Calculations on TaTiC [P3m1] with DFT-PBEsol yield a lowest optical phonon at the zone centre (negative if imaginary) of 168.9 cm⁻¹.
With DFT-r2SCAN, we obtain for Pt2MnAl [I4/mmm] a magnetic moment of 1.09 μB per atom.
Calculations on TlBi2BS5 [P21/m] with r²SCAN+rVV10 yield a density of 6.16 g/cm³, an energy above competing phases of 15 meV/atom and a cohesive energy of 3.72 eV/atom.
With a fit to the RPA's screening (on r²SCAN's bands), we obtain for NaBeN [P63/mmc] an inverse range of the screening of 1.31 Å⁻¹.
Calculations on KWB3O8 [P1] with DFT-r2SCAN yield a magnetic moment of 0.00 μB per atom.
Calculations on HgF2 [P63mc] with DFT-PBE yield a computed least direct gap of 1.01 eV.
With HSE06@PBE, we obtain for alpha-BeCl2 a computed band gap of 7.86 eV.
With r²SCAN+rVV10, we obtain for Ba2InO3Cl [P4/nmm] a formation energy of -2.66 eV per atom.
Calculations on zinc-blende ZnS [F-43m] (-1.5% biaxial strain in the (001) plane) with TPSS yield an electron effective mass of 0.18 electron masses. As measured, unstrained ZnS (zincblende, F-43m) has an electron mass of 0.34 m_e (average mass at zone centre).
With GW (G0W0@PBEsol), we obtain for zinc-blende BP (-1.2% uniaxial strain along [111]) a computed band gap of 1.78 eV. As measured, unstrained BP (zincblende, F-43m) has a band gap of 2.1 eV (300 K).
Calculations on Tl2FeGaS4 [C2] with r²SCAN+rVV10 yield a magnetic moment of 0.00 μB per atom.
Calculations on NbCl4 [C2/m] with DFT-PBE yield a magnetic moment of 0.00 μB per atom.
With DFT-r2SCAN, we obtain for Cu16Si11O24 [P-4] a formation energy of -1.92 eV per atom.
With r²SCAN+U, we obtain for Li2MnSiO4 [Pm] a density of 3.13 g/cm³ and an energy above competing phases of 24 meV/atom.
With DFT-r2SCAN, we obtain for Ca2ScCAs [P4/mmm] a density of 3.34 g/cm³, a cohesive energy of 4.40 eV/atom and a states at Fermi level of 0.083 per eV per atom.
Calculations on a freestanding sheet of ZrSSe [P3m1] (2 layers) with PBE+D3(BJ) yield a cleavage energy of 0.45 J/m².
Calculations on a freestanding sheet of AuAlSe2 [Pmn21] (1 layer) with SevenNet-0+D3(BJ) (machine-learned potential) yield a cleavage energy of 0.49 J/m².
With DFT-PBEsol, we obtain for ordered Mg0.5Cd0.5Pd [P4/mmm] a phonon-limited resistivity at 300 K along the best direction of 3.58 μΩ cm, a ratio of the highest to the lowest resistivity by direction of 1.80, a phonon-limited resistivity at 77 K by Ziman's formula of 0.95 μΩ cm, a Drude lifetime of the electrons at 300 K of 30.4 fs, a plasma energy in PBEsol of 5.62 eV and a resistivity at 300 K of a square wire 8 nm wide of 14.2 μΩ cm.
With revPBE+D3(BJ), we obtain for ZnSe [P63mc] (on the lattice of ZnS) a computed smallest direct gap of 2.147 eV. As measured, unstrained ZnSe (wurtzite, P63mc) has a band gap of 2.83 eV (300 K, direct).
With r²SCAN+rVV10, we obtain for HI [P213] a formation energy of 0.03 eV per atom.
Calculations on Na8Ga26N25 [P3m1] (wavelength: 1064, thickness: 10) with DFT-r2SCAN yield a redness a* of 10, a yellowness b* of -14, a chroma C* of 17, a share of sunlight that a flat surface absorbs of 61 %, a transmittance of daylight through a film 10 nm thick of 91 % and a width of the hyperbolic range of photon energy of 0.18 eV.
With PBE+D3(BJ), we obtain for a freestanding sheet of ordered In0.5Ga0.5Se [P63mc] (1 layer) a cleavage energy of 0.30 J/m².
With r²SCAN+rVV10, we obtain for H4P3O2Cl7 [P1] a volume of 21.5 Å³ per atom.
With DFT-PBEsol, we obtain for ordered Hf0.5Ti0.5VSi2 [Pm] a formation energy of -0.65 eV per atom.
Calculations on shandite-type Ni3Sn2S2 [R-3m] (-0.75% biaxial strain in the (0001) plane) with DFT-r2SCAN yield a volume of 16.1 Å³ per atom. As measured, unstrained Ni3Sn2S2 (R-3m) has a volume of 16.25 Å³/atom (diffraction).
Calculations on Y2O2Se [P-3m1] with HSE06+D3 yield a formation energy of -3.42 eV per atom.
With DFT-PBEsol, we obtain for defect chalcopyrite HgAl2Se4 a lowest optical phonon at the zone centre (negative if imaginary) of 50.05 cm⁻¹, a mean lattice thermal conductivity at 300 K of 2.270 W/(m K), a lattice thermal conductivity across the c axis at 300 K of 2.312 W/(m K), a lattice thermal conductivity along the c axis at 300 K of 2.185 W/(m K) and a mean lattice thermal conductivity at 300 K with a single isotope of each element of 2.290 W/(m K).
With WC, we obtain for a (110)-oriented Nb2RhGa surface [Pmmm] (6.9 Å film) a density of states within about 0.2 eV of the Fermi level of 0.815 states/eV per atom.
Calculations on CsBaCuF5 [C2/c] with DFT-r2SCAN yield a magnetic moment of 0.00 μB per atom.
Calculations on NaRhO2 [R-3m] with DFT-PBEsol yield a density of 4.955 g/cm³, a mean distance to the nearest neighbour of 2.067 Å, a lattice constant a of 3.167 Å, a lattice constant c of 18.27 Å and a mean distance from the Na site to its 2 nearest neighbours of 2.120 Å.
Calculations on tetragonal CaSi2 with PET-OMAD-S (machine-learned potential) yield a shear modulus (Hill average) of 39.81 GPa, a Young's modulus (Hill average) of 98.82 GPa, an elastic constant C11 of 104.5 GPa, an elastic constant C12 of 22.77 GPa, an elastic constant C13 of 43.02 GPa and an elastic constant C33 of 172.3 GPa.
Calculations on LiRuGa2 [P4/mmm] with DFT-r2SCAN yield a volume of 13.6 Å³ per atom. As measured, LiRuGa2 (Fm-3m) has a volume of 14.03 Å³/atom (diffraction).